First-principles data

NbAuZn2 (P4/mmm) by r2SCAN meta-GGA => bare conduction-electron plasma energy Ep 5.67 eV, smallest principal value of unscreened ħω_p 4.80 eV, lowest plasmon energy ħω_pl 15.00 eV, LSPR quality factor −ε′/ε″ (λ = 633 nm) 0.25, total solar absorptance of an opaque surface 38 %, light transmittance τv of a 10 nm layer 27 %
titanium iridium germanide (TiIrGe) (P6₃/mmc, #194) by DFT-LDA => volume per atom 14 A^3/atom
P63/m Ba4Ta2O9(0001) on Immm CsO(011) by r2SCAN+rVV10 => W_sep 0.66 J/m2, smallest cross-interface atomic separation 2.65 Å, interface dipole Δ 0.65 eV
intermetallic TiMoSn₄ (I4/mcm, #140) by r2SCAN meta-GGA => main component Vzz of the EFG tensor at Ti -7.90 ×10²¹ V/m², electric field gradient asymmetry η at the titanium nucleus 0.00, unsigned quadrupole coupling constant (QCC) of Ti 47.2 MHz, position of the highest-frequency peak in the titanium NQR spectrum 10.1 MHz, main component Vzz of the EFG tensor at Mo -2.39 ×10²¹ V/m², electric field gradient asymmetry η at the molybdenum nucleus 0.00
yttrium mononitride (P6₃/mmc, #194) by r2SCAN+SOC => SOC-induced valence-band spin splitting 0.00 meV, k-linear spin-splitting coefficient of the valence band 0.00 eV Å, spin splitting ΔCB 0.00 meV, conduction-band spin-splitting coefficient α 0.00 eV Å
yttrium iron rhodium arsenide (YFe₃RhAs₁₂) (P2/c, #13) by r2SCAN meta-GGA => lattice thermal conductivity along the most conductive direction at 300 K (BTE, r2SCAN) 2.04 W/(m K)
barium rhodium silicide (BaRh₂Si₉) (C2/c, #15) by r2SCAN meta-GGA => avg. Bader vol. (Ba) 24.4 Å3, avg. Bader vol. (Rh) 19.1 Å3, avg. Bader vol. (Si) 16.2 Å3
Ca(VO)2(PO4)2 (Fdd2) by r2SCAN+U => volume per atom 11 A^3/atom [observed: volume 11.15 Å³/atom (293 K, diffraction)]
zinc-blende boron phosphide (F-43m, #216), Li interstitial (Liᵢ) by r2SCAN with HSE06 band edges => E(+/0) - E_VBM 1.91 eV, E_CBM - E(+/0) 0.05 eV
tantalum silicide (TaSi) (Immm, #71) by r2SCAN meta-GGA => R at λ = 450 nm 48 %, R at λ = 550 nm 50 %, R at λ = 633 nm 53 %, R at λ = 650 nm 53 %
sinoite (disilicon dinitride oxide), oxygen–silicon divacancy (V(O)–V(Si)) by PBE0 (remark: v_Si can rearrange into a lower defect) => E_bind (positive if bound) for V(O)⁰ + V(Si)⁰ ⇌ (V(O)–V(Si))⁰ 3.10 eV, E_bind (positive if bound) for V(O)⁰ + V(Si)⁻ ⇌ (V(O)–V(Si))⁻ 3.67 eV
yttrium rhodium silicide (Y₂RhSi₂) (P4/mbm, #127) by r2SCAN meta-GGA => maximum ρλ over the transport axes 20.6 ×10⁻¹⁶ Ω m²
intermetallic Zr₆Os₇Al₁₆ (Fm-3m, #225) by r2SCAN meta-GGA => plasma frequency 2.02 eV, √⟨v_F²⟩ 2.03 ×10⁵ m/s, figure of merit ρ0λ 28.8 ×10⁻¹⁶ Ω m²
intermetallic Ba₅In₂Bi (I4/mcm, #140) by r2SCAN meta-GGA => Ba 5d partial density of states at the Fermi level per eV per Ba atom 0.47, In 5s partial density of states at the Fermi level per eV per In atom 0.022, In 5p partial density of states at the Fermi level per eV per In atom 0.63, Bi 6s partial density of states at the Fermi level per eV per Bi atom 0.004, Bi 6p partial density of states at the Fermi level per eV per Bi atom 0.062
intermetallic ThSc₂ (R-3m, #166) by r2SCAN meta-GGA => calculated band-gap energy 0.0 eV
Y2Pd12Si7 (P-3) by r2SCAN meta-GGA => bulk modulus B 164 GPa